DFT results

According to hybrid DFT (HSE06), Rb₂NaInCl₆ (Fm-3m, no. 225) has a calculated minimum vertical gap between the valence and conduction bands of 4.64 eV and a calculated electronic band gap Eg with SOC included of 4.62 eV. At the hybrid DFT (HSE06) level, GeSe (Pmmn) shows a calculated minimum vertical gap between the valence and conduction bands of 1.05 eV and a calculated electronic band gap Eg with SOC included of 0.81 eV. When GeSe (Pnma) is measured, the band gap is 1.0 eV (single crystal, optical absorption). When GeSe (orthorhombic layered, Pnma) is measured, the smallest direct gap is 1.21 eV (300 K, photoreflectance). At the hybrid DFT (HSE06) level, RaSr(O₂)₂ (C2/m, no. 12) shows a calculated minimum vertical gap between the valence and conduction bands of 4.83 eV, a calculated electronic band gap Eg with SOC included of 4.47 eV and a calculated lowest direct bandgap including spin-orbit interaction of 4.81 eV. According to hybrid DFT (HSE06), K₂NaCdF₆ (P2₁/c, no. 14) has a calculated minimum vertical gap between the valence and conduction bands of 0.44 eV. According to hybrid DFT (HSE06), CsCuThTe3 (Cmcm) has a calculated minimum vertical gap between the valence and conduction bands of 1.81 eV and a calculated electronic band gap Eg with SOC included of 1.55 eV. According to DFT (r2SCAN), GaAl₂N₃ (Cc, no. 9) has a calculated minimum vertical gap between the valence and conduction bands of 3.86 eV. In the lab, GaAl2N3 (alloy, P63mc) shows a band gap of 4.87 eV (film, optical transmittance and reflectance). At the r2SCAN+U level, wolframite-type MgWO₄ shows a calculated minimum vertical gap between the valence and conduction bands of 4.04 eV. As measured, MgWO4 (P2/c) has an optical gap of 4.17 eV (at an unstated temperature, by ultraviolet–visible spectroscopy, on a sample made by solid-state reaction). At the hybrid DFT (HSE06) level, CsUO₂(NO₃)₃ (R-3c, no. 167) shows a calculated minimum vertical gap between the valence and conduction bands of 4.95 eV, a calculated electronic band gap Eg with SOC included of 4.66 eV and a calculated lowest direct bandgap including spin-orbit interaction of 4.66 eV. According to hybrid DFT (HSE06), Na₂Sr₂HgPo₂Te (R-3m, no. 166) has a calculated minimum vertical gap between the valence and conduction bands of 1.57 eV. According to DFT (r2SCAN), Tl₃SrCd₂F₉ (P-3m1, no. 164) has a calculated minimum vertical gap between the valence and conduction bands of 4.62 eV and a calculated electronic band gap Eg with SOC included of 4.38 eV. According to hybrid DFT (HSE06), In5GaS6 (P21/m) has a calculated minimum vertical gap between the valence and conduction bands of 1.64 eV and a calculated electronic band gap Eg with SOC included of 1.61 eV. According to hybrid DFT (HSE06), Hg₂AuAlTe₄ (I-42m, no. 121) has a calculated minimum vertical gap between the valence and conduction bands of 0.52 eV. At the r2SCAN0 level, 2-MnP4 (P-1) shows a calculated minimum vertical gap between the valence and conduction bands of 2.66 eV. Measurements on MnP4 (monoclinic 8-layer (8L), C2/c) find a band gap of 0.28 eV (single crystal, thermal gap, twice the resistivity activation energy, resistivity vs temperature). At the hybrid DFT (HSE06) level, NdAsSe (P2₁/m, no. 11) (remark: 4f levels left out) shows a calculated minimum vertical gap between the valence and conduction bands of 0.22 eV. At the hybrid DFT (HSE06) level, Al7V24BO72 (P-1) shows a calculated minimum vertical gap between the valence and conduction bands of 3.71 eV. At the r2SCAN+U+rVV10 level, Fe3(SO4)2(OH)5·2H2O (P1) shows a calculated minimum vertical gap between the valence and conduction bands of 2.67 eV.